Computed values

Compound; Symmetry; System; Method; Result; measured
CaPdH2; No. 123; -; PBEsol, quasi-harmonic to first order, at constant pressure; heat capacity at constant pressure at 300 K by PBEsol 66.0 J/(mol K); -
α-ThSi2-type calcium disilicide (CaSi2); -; -; PET-OMAD-S (machine-learned potential); "lowest optical phonon at the zone centre (negative if imaginary) 103.8 cm⁻¹; mean linear thermal expansion coefficient at 300 K 17.69 10⁻⁶/K; mean Grüneisen parameter at 300 K 1.751; heat capacity at constant pressure at 300 K 68.25 J/(mol K); entropy at 298.15 K 80.97 J/(mol K)"; -
NaLiTe; No. 129; -; a learned potential, quasi-harmonic to first order, at constant pressure, on a structure that the potential relaxed and DFT didn't; heat capacity at constant pressure at 300 K by a learned potential 72.9 J/(mol K); -
Al2NP; No. 156; -; PET-OMAD-S (machine-learned potential); entropy at 298.15 K 70.68 J/(mol K); -
CuAu-ordered GaP0.5As0.5; -; -; GGA-PBEsol; "lowest optical phonon at the zone centre (negative if imaginary) 84.57 cm⁻¹; mean linear thermal expansion coefficient at 300 K 5.469 10⁻⁶/K; thermal expansion coefficient across the c axis at 300 K 5.396 10⁻⁶/K; thermal expansion coefficient along the c axis at 300 K 5.615 10⁻⁶/K; mean Grüneisen parameter at 300 K 0.720; heat capacity at constant pressure at 300 K 45.28 J/(mol K)"; GaP0.5As0.5 (alloy, F-43m): linear thermal expansion coefficient 5.91 10⁻⁶/K (lattice constant measurements)
Na2SrHgSb2; No. 26; element: Hg; PBEsol, harmonic; "ratio of the lowest phonon gap's upper edge to its lower (1 if there is no gap) by PBEsol 1.09; zero-point energy by PBEsol 18.8 meV per atom; vibrational entropy at 298 K by PBEsol 276.6 J/(mol K); mean frequency of Hg's vibrations by PBEsol 57 cm⁻¹; mean force constant of Hg by PBEsol 50 N/m; root-mean-square displacement of Hg along one axis at 0 K by PBEsol 0.0435 Å"; -
platinum dioxide (PtO2); No. 164; -; PET-MAD, harmonic (on a structure that the potential relaxed and DFT didn't); "ratio of the lowest phonon gap's upper edge to its lower (1 if there is no gap) by a learned potential 1.48; zero-point energy by a learned potential 76.0 meV per atom; vibrational entropy at 298 K by a learned potential 51.3 J/(mol K); harmonic heat capacity at 298 K by a learned potential 53.1 J/(mol K)"; -
CuAu3; No. 221; -; GGA-PBEsol; "lowest optical phonon at the zone centre (negative if imaginary) 88.03 cm⁻¹; mean linear thermal expansion coefficient at 300 K 14.46 10⁻⁶/K; mean Grüneisen parameter at 300 K 2.922; heat capacity at constant pressure at 300 K 101.88 J/(mol K); entropy at 298.15 K 177.36 J/(mol K)"; -
TbOsPO; No. 129; -; PBEsol, quasi-harmonic to first order, at constant pressure; heat capacity at constant pressure at 300 K by PBEsol 86.8 J/(mol K); -
NiV2Se4; No. 12; double counting: fixed, kelvin: 600; PBEsol+DMFT at 600 K with a fixed double counting; "magnetic ions' share of the states at the poorer edge of the gap by DMFT, taken as 0 if there is no gap or a wide band sets it 0.0 %; electronic heat capacity coefficient by DMFT 53.9 mJ/(mol K²)"; -
bcc molybdenum (Mo); -; -; GGA-PBEsol; "mean linear thermal expansion coefficient at 300 K 4.978 10⁻⁶/K; mean Grüneisen parameter at 300 K 1.642; heat capacity at constant pressure at 300 K 23.79 J/(mol K); entropy at 298.15 K 28.79 J/(mol K)"; linear thermal expansion coefficient 5 10⁻⁶/K (bcc, 273 to 373 K), Grüneisen parameter 1.58, heat capacity 24 J/(mol K) (bcc, 293 K), standard entropy 28.7 J/(mol K) (298.15 K, evaluated compilation)
NaCaYF6; No. 143; -; PBEsol, harmonic, at constant volume; harmonic heat capacity at 298 K by PBEsol 196.2 J/(mol K); -
GaAl2As3; No. 156; -; GGA-PBEsol; "lowest optical phonon at the zone centre (negative if imaginary) 60.13 cm⁻¹; mean linear thermal expansion coefficient at 300 K 4.383 10⁻⁶/K; thermal expansion coefficient across the c axis at 300 K 4.330 10⁻⁶/K; thermal expansion coefficient along the c axis at 300 K 4.490 10⁻⁶/K; mean Grüneisen parameter at 300 K 0.574; heat capacity at constant pressure at 300 K 135.12 J/(mol K)"; -
Cs2AgLuCl6; No. 225; -; PBEsol, harmonic; "top of the phonon spectrum by PBEsol 297 cm⁻¹; most imaginary phonon (negative, or 0 if there is none) by PBEsol 0 cm⁻¹; lowest optical phonon at Γ (negative if imaginary) by PBEsol 23 cm⁻¹; harmonic heat capacity at 298 K by PBEsol 242 J/(mol K); frequency of the octahedra's tilt by PBEsol (negative if imaginary) 23 cm⁻¹"; -
zinc-blende beryllium telluride (BeTe); -; at 6 GPa; GGA-PBEsol; "mean linear thermal expansion coefficient at 300 K 4.653 10⁻⁶/K; mean Grüneisen parameter at 300 K 0.722; heat capacity at constant pressure at 300 K 39.50 J/(mol K); entropy at 298.15 K 50.22 J/(mol K)"; BeTe (F-43m) at ambient pressure: linear thermal expansion coefficient 7.66 10⁻⁶/K (300 K, handbook value)
Ti2TaGe; No. 123; -; a learned potential, harmonic, at constant volume, on a structure that the potential relaxed and DFT didn't; harmonic heat capacity at 298 K by a learned potential 92.4 J/(mol K); -
Co3MnO4; No. 139; -; r²SCAN+U, harmonic, at constant volume; harmonic heat capacity at 298 K by r2SCAN+U 168.0 J/(mol K); -
Sc2InN3; I4/mmm; -; PET-OMAD-S (machine-learned potential); "lowest optical phonon at the zone centre (negative if imaginary) 133.2 cm⁻¹; mean linear thermal expansion coefficient at 300 K 9.682 10⁻⁶/K; thermal expansion coefficient across the c axis at 300 K 9.384 10⁻⁶/K; thermal expansion coefficient along the c axis at 300 K 10.28 10⁻⁶/K; mean Grüneisen parameter at 300 K 1.963; heat capacity at constant pressure at 300 K 120.78 J/(mol K)"; -
MnSb2O6; P-31m; -; harmonic phonons (r²SCAN+U, with PBE+U's Born charges); "vibrational entropy at 298 K by r2SCAN+U 160.2 J/(mol K); lowest phonon among the waves that double the cell (negative if imaginary) by r2SCAN+U 69 cm⁻¹; ratio of the lowest phonon gap's upper edge to its lower (1 if there is no gap) by r2SCAN+U 1.16; highest phonon at Γ without the LO shift by r2SCAN+U 657 cm⁻¹; most imaginary phonon (negative, or 0 if there is none) by r2SCAN+U 0 cm⁻¹; lowest optical phonon at Γ (negative if imaginary) by r2SCAN+U 127 cm⁻¹"; -
SrCoGe2O6; No. 146; -; PET-OMat, harmonic, on a structure that the potential relaxed and DFT didn't; "ratio of the lowest phonon gap's upper edge to its lower (1 if there is no gap) by a learned potential 1; zero-point energy by a learned potential 64.7 meV per atom; vibrational entropy at 298 K by a learned potential 194 J/(mol K)"; -
ordered Sn0.375Si0.625; No. 115; -; GGA-PBEsol; "lowest optical phonon at the zone centre (negative if imaginary) 57.84 cm⁻¹; mean linear thermal expansion coefficient at 300 K 3.981 10⁻⁶/K; mean Grüneisen parameter at 300 K 0.558; heat capacity at constant pressure at 300 K 21.95 J/(mol K); entropy at 298.15 K 28.49 J/(mol K)"; -
BAl2P2As; No. 119; -; PET-OMAD-S (machine-learned potential); "lowest optical phonon at the zone centre (negative if imaginary) 94.46 cm⁻¹; mean linear thermal expansion coefficient at 300 K 3.971 10⁻⁶/K; mean Grüneisen parameter at 300 K 0.607; heat capacity at constant pressure at 300 K 120.54 J/(mol K); entropy at 298.15 K 123.60 J/(mol K)"; -
LiBiSb2; No. 123; -; PBEsol, harmonic; "ratio of the lowest phonon gap's upper edge to its lower (1 if there is no gap) by PBEsol 1.93; zero-point energy by PBEsol 21.9 meV per atom; vibrational entropy at 298 K by PBEsol 181.6 J/(mol K)"; -
Li4Cu2NiO5; No. 12; -; harmonic phonons (r²SCAN, with PBEsol+U's Born charges); "ratio of the lowest phonon gap's upper edge to its lower (1 if there is no gap) by r2SCAN 1; zero-point energy by r2SCAN 72.1 meV per atom; vibrational entropy at 298 K by r2SCAN 193 J/(mol K); harmonic heat capacity at 298 K by r2SCAN 221 J/(mol K)"; -
Fe2ZrSi2; I4/mmm; -; PET-OMAD-S (machine-learned potential); "lowest optical phonon at the zone centre (negative if imaginary) 157.4 cm⁻¹; mean linear thermal expansion coefficient at 300 K 7.997 10⁻⁶/K; mean Grüneisen parameter at 300 K 1.665; heat capacity at constant pressure at 300 K 107.10 J/(mol K); entropy at 298.15 K 117.20 J/(mol K)"; -
DyRh2In; No. 225; -; a learned potential, quasi-harmonic to first order, at constant pressure, on a structure that the potential relaxed and DFT didn't; heat capacity at constant pressure at 300 K by a learned potential 98.0 J/(mol K); -
WPdP8; No. 163; -; PBEsol, harmonic; "ratio of the lowest phonon gap's upper edge to its lower (1 if there is no gap) by PBEsol 1; zero-point energy by PBEsol 53.0 meV per atom; vibrational entropy at 298 K by PBEsol 213 J/(mol K)"; -
fcc silver (Ag); -; -; PET-OMAD-S (machine-learned potential); "mean linear thermal expansion coefficient at 300 K 17.15 10⁻⁶/K; mean Grüneisen parameter at 300 K 2.386; heat capacity at constant pressure at 300 K 25.14 J/(mol K); entropy at 298.15 K 40.63 J/(mol K)"; linear thermal expansion coefficient 19 10⁻⁶/K (at STP), Grüneisen parameter 2.4 (close-packed), heat capacity 25.9 J/(mol K) (average value), standard entropy 42.6 J/(mol K) (298.15 K, evaluated compilation)
RuCoSi2; P4/mmm; -; GGA-PBEsol; "lowest optical phonon at the zone centre (negative if imaginary) 133.3 cm⁻¹; mean linear thermal expansion coefficient at 300 K 10.52 10⁻⁶/K; thermal expansion coefficient across the c axis at 300 K 13.93 10⁻⁶/K; thermal expansion coefficient along the c axis at 300 K 3.718 10⁻⁶/K; mean Grüneisen parameter at 300 K 2.469; heat capacity at constant pressure at 300 K 92.04 J/(mol K)"; -
NiMnF6; No. 148; -; harmonic phonons (r²SCAN+U, with PBE+U's Born charges); "vibrational entropy at 298 K by r2SCAN+U 163.2 J/(mol K); lowest phonon among the waves that double the cell (negative if imaginary) by r2SCAN+U 90 cm⁻¹; ratio of the lowest phonon gap's upper edge to its lower (1 if there is no gap) by r2SCAN+U 1.27; highest phonon at Γ without the LO shift by r2SCAN+U 616 cm⁻¹; most imaginary phonon (negative, or 0 if there is none) by r2SCAN+U 0 cm⁻¹; lowest optical phonon at Γ (negative if imaginary) by r2SCAN+U 144 cm⁻¹"; -
LaCoGe3; I4mm; -; PBEsol with the coupling to phonons; Sommerfeld coefficient γ 5.61 mJ/(mol K²); Sommerfeld coefficient 4.4 mJ/(mol K²)
CsSrRu4As4; P4/mmm; -; PBEsol, harmonic; "ratio of the lowest phonon gap's upper edge to its lower (1 if there is no gap) by PBEsol 1.09; zero-point energy by PBEsol 31.7 meV per atom; vibrational entropy at 298 K by PBEsol 344 J/(mol K); harmonic heat capacity at 298 K by PBEsol 233 J/(mol K)"; -